DFT results

Lu6TeO12 in R-3 | r2SCAN | volume 12.9 Å³ per atom
orthorhombic BaSrAu4 in Immm | r2SCAN+rVV10 | volume 26.3 Å³ per atom
trigonal RuCu3Ni2 in P3m1 | PET-OMat-S (machine-learned potential) | volume 12.0 Å³ per atom
monoclinic CuAg3 in C2/m | r2SCAN | volume 15.8 Å³ per atom
monoclinic TaVC in Cm | PBEsol | volume 12.2 Å³ per atom
rhombohedral Ti3Mo3RhCu in R3 | PET-MAD-S 1.6 (machine-learned potential) | volume 14.9 Å³ per atom
orthorhombic CdSnAs2 in Fdd2 | MS-PBEl | volume 28.9 Å³ per atom
Cu3RuO5 in P2/m | r2SCAN | volume 10.7 Å³ per atom
rhombohedral Sc2CoVO6 in R3 | r2SCAN+rVV10 | volume 10.6 Å³ per atom
rhombohedral PtNiF2 in R-3m, (0001) in-plane biaxial strain of +3.6% | r2SCAN+rVV10 | volume 14.8 Å³ per atom
monoclinic Cs6AlSb3 in P2_1/m | r2SCAN+rVV10 | volume 43.5 Å³ per atom; vs lab value: volume = 44.02 Å³/atom (diffraction)
trigonal V2Sn3S6Se4 in P3m1, uniaxial strain ∥ [11-20]: +2% | r2SCAN+D3(BJ) | volume 22.4 Å³ per atom
cubic Ra2SiO4 in P2_13 | r2SCAN | volume 20.6 Å³ per atom
tetragonal AuGaTe2 in I-42d | HSE06+D3 | volume 28.6 Å³ per atom
trigonal Si3C in P3m1, at 12 GPa | HSE06 | volume 12.5 Å³ per atom
tetragonal MgMnSn in P4/nmm, AFM stacking of FM (001) layers | PBEsol | volume 18.6 Å³ per atom